CaNiF3 in Pm-3m by r²SCAN → average volume per atom 13.4 Å^3/atom
Y₂Zr₃O₉ in #1 by r²SCAN → average volume per atom 12.5 Å^3/atom
PdAuAl in #123 by r²SCAN → average volume per atom 15.4 Å^3/atom
ordered NbAs₀.₁₂₅P₀.₈₇₅ in #5, +1.5% biaxial strain in the (001) plane by PBE → average volume per atom 16.6 Å^3/atom
ScAl3C3 in R3m by r²SCAN+rVV10 → average volume per atom 11.6 Å^3/atom [experiment: ScAl3C3 (P63/mmc): volume 11.68 Å³/atom (diffraction)]
ErGeNbO6 in P312 by r²SCAN → average volume per atom 11.9 Å^3/atom
Ca₃WO₆ in #14 by r²SCAN+U → average volume per atom 12.8 Å^3/atom [experiment: volume 12.91 Å³/atom (diffraction)]
CsLa₂H₂S₂ in #164 by r²SCAN → average volume per atom 25.1 Å^3/atom
Pd₂IBrCl₂ in #7 by r²SCAN → average volume per atom 27.1 Å^3/atom
BeMoO₄ in #216 by LDA → average volume per atom 19.1 Å^3/atom
TiGa₃ in #194 by r²SCAN → average volume per atom 15.8 Å^3/atom [experiment: TiGa3 (I4/mmm): volume 15.67 Å³/atom (diffraction)]
wurtzite BeO in P63mc, at 12 GPa by PBEsol → average volume per atom 6.6 Å^3/atom [experiment: BeO (P63mc) at ambient pressure: volume 6.90 Å³/atom (diffraction)]